Simulation summary

| Crystal | Space group | System | experiment | Theory | Remark | Result |
|---|---|---|---|---|---|---|
| C14H12CoN4 | C2/c | - | - | r2SCAN+rVV10 | - | band-gap shift per unit pressure 1.3 meV/GPa; calculated band gap volume deformation potential -0.01 eV; calculated change in the smallest direct energy gap per unit volumetric strain -0.04 eV; volume scaling exponent of the magnetic moment -0.03; bulk modulus of elasticity 5.0 GPa |
| SmRhSi3 | I4mm, No. 107 | - | - | DFT (r2SCAN) | metallic, and in good metals electrons carry most of the heat | bulk/shear modulus ratio 2.05; speed of longitudinal sound waves 5.72 km s⁻¹; shear sound velocity 3.11 km s⁻¹; Debye sound velocity vD 3.47 km s⁻¹; ΘD 400 K; minimum phonon thermal conductivity 1.0 W m⁻¹ K⁻¹ |
| CsNaCdTe2 | I-4m2, No. 119 | - | - | DFT (r2SCAN) | - | atomic volume 37 Å3/atom |
| Sr2Ir4ZnSn3 | P-4m2, No. 115 | - | - | DFT (r2SCAN) | - | DOS at EF 0.37 per eV per atom |
| GdRhIn | P-62m, No. 189 | - | - | DFT (r2SCAN) | - | DOS at EF 0.61 per eV per atom |
| Zr2Ni3IrSi4 | P-4m2 | - | - | DFT (r2SCAN) | - | bulk modulus of elasticity 193 GPa |
| Nb (110) [Im-3m]/CsAgO (101) [I4/m] | - | - | - | r2SCAN+rVV10 | - | shortest nearest-neighbor distance across the interface 2.02 angstrom; interface dipole (ID) 3.45 eV |
| Ir3InB | R-3m, No. 166 | - | - | DFT-LDA | - | calculated band gap Eg 0.0 eV |
| CaY2Se2S2 | Pnma, No. 62 | - | - | r2SCAN+rVV10 | - | net spin moment 0.0 μ_B/atom |
| Ta2WMo6 | - | thin (100)-oriented layer, ~12 Å thick, indexed on the ordered crystal's axes, outermost Mo replaced by Nb | - | DFT (r2SCAN) | - | DOS within ~0.2 eV of EF 0.575 states/eV per atom |
| NbRh5Zn4 | P4/mmm, No. 123 | - | - | DFT (r2SCAN) | - | modulus of rigidity 53.7 GPa; elastic modulus 147 GPa; Poisson's ratio (μ) 0.37; theoretical density 10.4 g/cm3; bulk modulus of elasticity 186 GPa; universal anisotropy index A^U 3.4 |
| La2Co2Ni15 | R-3m, No. 166 | - | - | DFT (r2SCAN) | - | unscreened plasma frequency 2.91 eV; √⟨v_F²⟩ 2.15 ×10⁵ m/s; ρ0λ product 16.9 ×10⁻¹⁶ Ω m²; smallest intraband plasma frequency 2.89 eV; ωp,max 2.95 eV; resistivity–mean free path product along the best axis 15.9 ×10⁻¹⁶ Ω m² |
| Mg4VO5 | C2/m, No. 12 | temperature: 300 | - | hybrid DFT (HSE06) | - | relative contribution of four-phonon processes to the scattering of heat-carrying modes at room temperature, from the Boltzmann transport equation with HSE06 6.4 %; mean free path above which phonons carry half of the heat at room temperature (Boltzmann transport, HSE06) 47.2 nm |
| a-(SiO2)0.442(HfO2)0.395(Al2O3)0.163 | - | - | - | r2SCAN with HSE06's shift | a learned potential made the glass | calculated Tauc gap 6.065 eV; refractive index at 633 nm 1.725 |
| GeSe (100) [Pnma]/BP (100) [F-43m] heterointerface, lattice match 2 | - | - | - | r2SCAN+rVV10 with HSE06 band edges | - | ΔEv (GeSe relative to BP) 0.411 eV; ΔEc (GeSe relative to BP) -0.207 eV |
| 4H-SiC | P63mc, No. 186 | pair made of an oxygen-on-carbon substitution and an oxygen-on-carbon substitution (OC–OC) | - | hybrid DFT (HSE06) | shallow levels aren't counted | minimum stable charge -1 e |
| YNi2Al3 | P6/mmm, No. 191 | - | - | DFT (r2SCAN) | - | position of the reflectivity dip 450 nm; R_min at the reflectivity dip 41 % |
| Pb3SnSeS3 | Cm, No. 8 | - | - | WC | doubtful: it includes the strain energy of another functional's geometry | ΔH_mix relative to Pb3SnS4 (C2/m) and Pb3SnSe4 (C2/m) 6.117 meV per atom |
| C6H11N9O10 | P21, No. 4 | 1s core orbital of nitrogen, reference: TiN, in space group 225 | - | DFT (r2SCAN) | - | BE relative to the VBM 401.47 eV; shift in binding energy 4.30 eV; initial-state contribution to the binding energy shift 1.86 eV; final-state relaxation component of ΔBE 2.43 eV |
| TiPdAu4 | C2/m, No. 12 | - | - | DFT (r2SCAN) | - | occupation n_3d per Ti atom 2.8; EF-referenced center of mass of the occupied Ti 3d partial DOS -2.18 eV; occupation n_4d per Pd atom 9.4; EF-referenced center of mass of the occupied Pd 4d partial DOS -2.68 eV; occupation n_5d per Au atom 9.7; EF-referenced center of mass of the occupied Au 5d partial DOS -4.80 eV |
| erniggliite (Tl2SnAs2S6) | - | - | band gap = 1.68 eV (powder, diffuse reflectance) | hybrid DFT (HSE06) | - | calculated band gap Eg 1.7 eV |
| ordered Zr0.5Ti0.5Te2 | P2/m, No. 10 | - | - | PBEsol+DMFT | - | largest screened d-shell local moment in the paramagnetic phase 0.120 Bohr magnetons; instantaneous d-shell moment (maximum over sites) 1.535 Bohr magnetons; mass enhancement factor 1.099 |
| La3Rh2Cu2Si4 | Immm | - | - | DFT (r2SCAN) | - | lanthanum 5d density of states at the Fermi energy per eV per lanthanum atom 0.64; lanthanum 4f density of states at the Fermi energy per eV per lanthanum atom 0.098; rhodium 4d density of states at the Fermi energy per eV per rhodium atom 0.67; copper 3d density of states at the Fermi energy per eV per copper atom 0.14; silicon 3p density of states at the Fermi energy per eV per silicon atom 0.58 |
| a-HfO2–GeO2–TeO2 (90 mol% HfO2, 5 mol% GeO2, 5 mol% TeO2) | - | - | - | r2SCAN+rVV10 | a learned potential made the glass | density (d) 9.045 g/cm3; Young's modulus E 142 GPa; mean cation coordination number 6.27; average bond length 2.089 angstrom; formation energy -3.49 eV atom⁻¹ |
| Sr2NiAgN | P4/mmm, No. 123 | - | - | DFT (r2SCAN) | - | CIELAB lightness L* 73; CIELAB a* 0.00; b* (CIELAB color) 0.00; C* value in CIELAB color space 0.00 |
| Ag2BeSnSe4 | I-42m, No. 121 | silver monovacancy (VAg) | - | the study of a defect in DD-RSH-CAM (with r2SCAN+rVV10's lattice and size correction) | - | DD-RSH-CAM acceptor transition level of the defect relative to the valence band maximum 0.28 eV; deepest defect level from the nearest band edge (DD-RSH-CAM) 0.28 eV |
| Ba2STe | P4/mmm | - | - | DFT (r2SCAN) | - | calculated band gap Eg 2.1 eV |
| a-Ge35As28Se37 (at.%) | - | - | - | r2SCAN+rVV10 | a learned potential made the glass; this method failed its lab check; its conductivities tend to be low | vibrational thermal conductivity at 100 K in the Allen–Feldman model 0.161 W m⁻¹ K⁻¹; vibrational thermal conductivity at 150 K in the Allen–Feldman model 0.173 W m⁻¹ K⁻¹; vibrational thermal conductivity at 200 K in the Allen–Feldman model 0.178 W m⁻¹ K⁻¹; vibrational thermal conductivity at 250 K in the Allen–Feldman model 0.180 W m⁻¹ K⁻¹; vibrational thermal conductivity at 400 K in the Allen–Feldman model 0.183 W m⁻¹ K⁻¹; vibrational thermal conductivity at 500 K in the Allen–Feldman model 0.184 W m⁻¹ K⁻¹ |
| KLi2Np3S8 | R3m, No. 160 | - | - | r2SCAN+rVV10 | - | Nv at room temperature 4.8e+20 cm^-3; separation of the two highest valence bands in the VBM spin channel 0.00 eV; energy spacing ΔE between the α- and β-spin valence-band tops 0.57 eV |
| La2ZrS5 | Pnma, No. 62 | at T = 600 K | - | DFT (r2SCAN) | - | lattice heat conductivity 1.2 W m⁻¹ K⁻¹; monoisotopic lattice thermal conductivity 1.2 W m⁻¹ K⁻¹; lattice thermal conductivity at a grain size of 100 nm 1.1 W m⁻¹ K⁻¹; thermal diffusivity of the lattice 0.66 mm²/s; isochoric volumetric heat capacity 1.83 MJ/(m³ K); anharmonic phonon linewidth as a percentage of phonon frequency (weighted by heat capacity) 4.3 |
| Pd2NiAl | Fm-3m, No. 225 | - | - | DFT (r2SCAN) | - | position of the reflectivity dip 630 nm; R_min at the reflectivity dip 45 % |
| ordered Zr0.5Ti0.5 | Pmma, No. 51 | - | - | DFT (r2SCAN) | - | size of the Ti NMR quadrupolar coupling CQ 9.85 MHz; highest nuclear quadrupole resonance frequency of titanium 2.11 MHz |